CrSnAsO6 [No. 102] was studied in r²SCAN+U, where its vibrational Helmholtz energy A_vib at 50 K equals 80 meV per atom, its vibrational Helmholtz energy A_vib at 100 K equals 79 meV per atom, its vibrational Helmholtz energy A_vib at 200 K equals 73 meV per atom, its vibrational Helmholtz energy A_vib at 298 K equals 61 meV per atom, its vibrational Helmholtz energy A_vib at 600 K equals -8 meV per atom and its vibrational Helmholtz energy A_vib at 1000 K equals -155 meV per atom.
Within r2SCAN meta-GGA, Co2Ni4N [No. 65] is found to have a net spin moment of 0.0 Bohr magnetons per atom.
Within PET-OMAD-S (machine-learned potential), chalcopyrite silver aluminum selenide (+1% uniaxial strain parallel to [100]) is found to have a volume of 24 Å³/atom. In the lab, unstrained AgAlSe2 (I-42d) shows a volume of 23.83 Å³/atom (diffraction).
ZrSe2S [No. 11] was studied in r²SCAN + spin-orbit coupling (remark: The undoped crystal's own electrons and holes change the coefficient by 10 μV/K or more up to 10¹⁸ per cm³ at 600 K and up to 10¹⁹ at 900 K, and the second set's often at heavier doping and lower temperature too. Those values, of which some even have their sign reversed, hang on the gap, and on giving electrons and holes the same relaxation time. r2SCAN usually makes a gap too narrow. HSE06 gives these bands a gap of 1.25 eV), where its relaxation-time-normalized electrical conductivity of the undoped crystal along its most conductive axis at 600 K equals 0.034 ×10¹⁸ per Ω m s, its relaxation-time-normalized electrical conductivity of the undoped crystal along its most conductive axis at 900 K equals 0.74 ×10¹⁸ per Ω m s, its second-highest principal conductivity over scattering time at 600 K without doping equals 0.0061 ×10¹⁸ per Ω m s, its second-highest principal conductivity over scattering time at 900 K without doping equals 0.13 ×10¹⁸ per Ω m s, its undoped electrical conductivity normalised by relaxation time τ (third principal axis, 600 K) equals 0.00097 ×10¹⁸ per Ω m s and its undoped electrical conductivity normalised by relaxation time τ (third principal axis, 900 K) equals 0.015 ×10¹⁸ per Ω m s.
Ba2GeSe4 [No. 40] ((001) plane strained biaxially by -1.6%) was studied in r2SCAN meta-GGA, where its lowest Γ-point phonon frequency excluding acoustic modes (imaginary reported as negative) equals 33.14 cm⁻¹, its average ε∞ equals 5.351 and its polarization-averaged long-wavelength refractive index equals 2.313.
Tl3MnO6 [No. 148] was studied in r2SCAN meta-GGA, where its density of states at the Fermi level with spin-orbit coupling equals 0.18 per eV per atom.
Within r2SCAN meta-GGA, TiCo2Zn [P4/mmm] is found to have an unscreened free-carrier plasma energy ħω_p of 3.60 eV, a lowest of the three principal unscreened plasma energies of 1.33 eV, a first (lowest) plasmon energy of 14.57 eV, a percentage of solar radiation absorbed by an opaque slab of 45 %, a light transmittance τv of a 10 nm layer of 17 % and a width of the hyperbolic region of 0.45 eV.
Within r²SCAN+D3(BJ)-ATM+SOC, Ca_{Ir} (q = 0) in ordered Ba0.5Ca0.5IrN [No. 115] (supercell size: 24 atoms, reference: pure elements) (remark: doubtful: it includes the strain energy of another functional's geometry) is found to have an energy of formation of 0.7 eV.
Within r2SCAN meta-GGA, TiFeNiGa [No. 216] is found to have a ΔHf of -0.4 eV per atom.
Within r²SCAN+rVV10, LaTiSbS6 [No. 14] is found to have a density of 3.92 g/cm3, an E_compound − E_competing phases of 85 meV per atom and a cohesive energy of the solid of 4.62 eV per atom.
Within r2SCAN meta-GGA, GaAl2P3 [No. 156] (pressure: 1 GPa) is found to have a lowest Γ-point phonon frequency excluding acoustic modes (imaginary reported as negative) of 86.48 cm⁻¹, a κl,avg (300 K) of 55.16 W m-1 K-1, a κL perpendicular to c at 300 K of 63.02 W m-1 K-1, a c-axis component of the lattice thermal conductivity tensor at 300 K of 39.45 W m-1 K-1 and a direction-averaged lattice contribution to the thermal conductivity at 300 K with every element isotopically pure of 56.52 W m-1 K-1.
Within TASK, MgCu2TiO4 [No. 82] is found to have a calculated smallest valence-to-conduction band gap at the same k-point of 1.171 eV.